## In3Al2P3As2 (space group Imm2)
GFN1-xTB (tight binding) results
lowest optical phonon at the zone centre (negative if imaginary): 24.64 cm⁻¹

## GeS2 (space group Pna21)
DFT-r2SCAN results
lowest optical phonon at the zone centre (negative if imaginary): 69.53 cm⁻¹
mean lattice thermal conductivity at 300 K: 3.555 W/(m K)
mean lattice thermal conductivity at 300 K with a single isotope of each element: 3.606 W/(m K)

## CsSrH2F (space group P4/mmm), at 1.5 GPa
BEEF-vdW results
lowest optical phonon at the zone centre (negative if imaginary): 65.34 cm⁻¹

## KInCl₄ (space group I4̄, no. 82)
DFT-PBEsol results
lowest optical phonon at the zone centre (negative if imaginary): -43.54 cm⁻¹
mean electronic relative permittivity: 2.622
long-wavelength refractive index (mean over directions): 1.619
birefringence (extraordinary less ordinary index): -0.014

## Mg₂SnO₄ (space group Pbam, no. 55)
DFT-PBEsol results
lowest optical phonon at the zone centre (negative if imaginary): 110.3 cm⁻¹
mean lattice thermal conductivity at 300 K: 9.333 W/(m K)
mean lattice thermal conductivity at 300 K with a single isotope of each element: 9.494 W/(m K)

## CuAl2-type Ta₂Ni (space group I4/mcm, no. 140), +3% biaxial strain in the (001) plane, other dimensions held
EAM (force field) results
lowest optical phonon at the zone centre (negative if imaginary): 74.83 cm⁻¹

## ordered Sn₀.₆₂₅Si₀.₃₇₅ (space group P4̄3m, no. 215)
GFN1-xTB (tight binding) results
lowest optical phonon at the zone centre (negative if imaginary): -25.48 cm⁻¹

## TaIrRhZn (space group I4̄m2, no. 119), +1.5% uniaxial strain along [001], other dimensions held
DFT-r2SCAN results
lowest optical phonon at the zone centre (negative if imaginary): 125.7 cm⁻¹

## ordered GaSb₀.₂As₀.₈ (space group I4̄, no. 82)
DFT-r2SCAN results
lowest optical phonon at the zone centre (negative if imaginary): 85.46 cm⁻¹

## ordered ScSb₀.₂P₀.₈ (space group Immm, no. 71)
DFT-r2SCAN results
lowest optical phonon at the zone centre (negative if imaginary): 85.21 cm⁻¹

## RbLiSnCl6 (space group P312), +0.8% biaxial strain in the (0001) plane
DFT-PBEsol results
lowest optical phonon at the zone centre (negative if imaginary): 43.53 cm⁻¹

## ScIn2N3 (space group P-3m1), -1.5% biaxial strain in the (0001) plane
DFT-PBEsol results
lowest optical phonon at the zone centre (negative if imaginary): 110.2 cm⁻¹
mean lattice thermal conductivity at 300 K: 13.16 W/(m K)
lattice thermal conductivity across the c axis at 300 K: 13.74 W/(m K)
lattice thermal conductivity along the c axis at 300 K: 12.00 W/(m K)
mean lattice thermal conductivity at 300 K with a single isotope of each element: 13.17 W/(m K)

## CsCl-type NiAl, +2% uniaxial strain along [110], other dimensions held
DFT-HSE06 results
lowest optical phonon at the zone centre (negative if imaginary): 266.4 cm⁻¹

## Ca₃Fe₂PbO₉ (space group P3̄m1, no. 164)
DFT-r2SCAN results
lowest optical phonon at the zone centre (negative if imaginary): -185.6 cm⁻¹

## ordered Ga₀.₇₅Al₀.₂₅N (space group R3m, no. 160)
DFT-r2SCAN results
lowest optical phonon at the zone centre (negative if imaginary): 107.8 cm⁻¹

## KInMo₂O₈ (space group P3̄m1, no. 164)
DFT-HSE06 results
lowest optical phonon at the zone centre (negative if imaginary): 47.58 cm⁻¹

## Y3Sc3RhSi2 (space group P-62m)
PET-MAD-S 1.6 (machine-learned potential) results
lowest optical phonon at the zone centre (negative if imaginary): 80.89 cm⁻¹

## CaMgIn (space group P4/nmm, no. 129), at 2 GPa
DFT-r2SCAN results
lowest optical phonon at the zone centre (negative if imaginary): 76.55 cm⁻¹

## Cd₄Zn₂SeS₃Te₂ (space group C2, no. 5), -4.5% biaxial strain in the (001) plane
DFT-HSE06 results
lowest optical phonon at the zone centre (negative if imaginary): 33.83 cm⁻¹

## Mg₂AgF₅ (space group Cmcm, no. 63)
DFT-PBEsol results
lowest optical phonon at the zone centre (negative if imaginary): 57.32 cm⁻¹
mean electronic relative permittivity: 2.397
long-wavelength refractive index (mean over directions): 1.548

## KAg3ZrSe4 (space group P-43m), +0.8% uniaxial strain along [110]
DFT-PBEsol results
lowest optical phonon at the zone centre (negative if imaginary): 41.57 cm⁻¹

## Mn₄CP (space group I422, no. 97)
DFT-r2SCAN results
lowest optical phonon at the zone centre (negative if imaginary): -172.5 cm⁻¹

## VInSbF₆ (space group P3, no. 143)
DFT-HSE06 results
remark: doubtful: it relaxed to a cell whose proportions differ from the given one's by over 8%
lowest optical phonon at the zone centre (negative if imaginary): 69.82 cm⁻¹

## CrAsTe (space group Pca21)
DFT-PBEsol results
lowest optical phonon at the zone centre (negative if imaginary): 81.35 cm⁻¹

## orthorhombic LaScO3 (space group Pnma), +2.4% uniaxial strain along [010], other dimensions held
r2SCAN+D3(BJ)-ATM results
lowest optical phonon at the zone centre (negative if imaginary): 90.53 cm⁻¹
mean electronic relative permittivity: 4.617
long-wavelength refractive index (mean over directions): 2.149
observed: LaScO3 (Pnma): refractive index 2.15 (film, ellipsometry at 400 nm)

## beta-InSe (space group P63/mmc), +0.5% uniaxial strain along [11-20]
rVV10 results
lowest optical phonon at the zone centre (negative if imaginary): 16.37 cm⁻¹

## SnNbS₃Se (space group P3m1, no. 156)
rVV10 results
lowest optical phonon at the zone centre (negative if imaginary): 28.24 cm⁻¹

## Ga₃PSb₂ (space group P3m1, no. 156)
DFT-HSE06 results
lowest optical phonon at the zone centre (negative if imaginary): 45.14 cm⁻¹

## CaMg₅As₄ (space group P3̄m1, no. 164), -3% biaxial strain in the (10-10) plane
DFT-HSE06 results
lowest optical phonon at the zone centre (negative if imaginary): 68.28 cm⁻¹

## Ge5Si7 (space group P3m1)
DFT-r2SCAN results
lowest optical phonon at the zone centre (negative if imaginary): 52.44 cm⁻¹
mean lattice thermal conductivity at 300 K: 55.20 W/(m K)
lattice thermal conductivity across the c axis at 300 K: 66.68 W/(m K)
mean lattice thermal conductivity at 300 K with a single isotope of each element: 65.09 W/(m K)

## KNa₂P (space group Pmmn, no. 59), +1.5% biaxial strain in the (001) plane
DFT (LDA) results
lowest optical phonon at the zone centre (negative if imaginary): 49.65 cm⁻¹

## ordered TlCd₀.₅Zn₀.₅F₃ (space group P4/mmm, no. 123), at 2 GPa
DFT-PBEsol results
lowest optical phonon at the zone centre (negative if imaginary): -32.24 cm⁻¹
mean electronic relative permittivity: 3.438
long-wavelength refractive index (mean over directions): 1.854
birefringence (extraordinary less ordinary index): 0.004